Computed values

## Cd1 Ge2 O6 Zn1 (space group R-3, No. 148)
DFT-r2SCAN results
density: 6.57 g/cm³
energy above competing phases: 20 meV/atom
cohesive energy: 4.42 eV/atom

## double perovskite LiSr2ReO6 (space group I4/m, No. 87)
DFT-r2SCAN results
density: 6.33 g/cm³
energy above competing phases: -25 meV/atom
cohesive energy: 5.55 eV/atom

## elpasolite Cs2KLuF6, gap: HSE06, wavelength: 589, thickness: 500
DFT-r2SCAN results
calculated Kane energy of the transition across the least direct gap: 0.75 eV

## c-boron phosphide
DFT-PBEsol results
calculated smallest direct gap: 3.377 eV
lab value: BP (F-43m): smallest direct gap 4.25 eV (film, photo- and electroreflectance)

## Al2 Be1 Te4 (space group I-4, No. 82)
r²SCAN+rVV10 results
volume: 28.7 Å³/atom

## B1 P1 V2 (space group P63/mmc, No. 194)
DFT-r2SCAN results
formation energy: -0.75 eV/atom

## As1 Cu2 S4 Sb1 (space group P21/c, No. 14)
the Wannier-Mott model (on r²SCAN's masses and permittivity) results
radius of the exciton by the Wannier-Mott model: 21.8 Å
binding energy of the exciton by the Wannier-Mott model: 0.028 eV

## cubic perovskite YAlO3 (space group Pm-3m)
DFT-r2SCAN results
mean electron effective mass: 0.47 m_e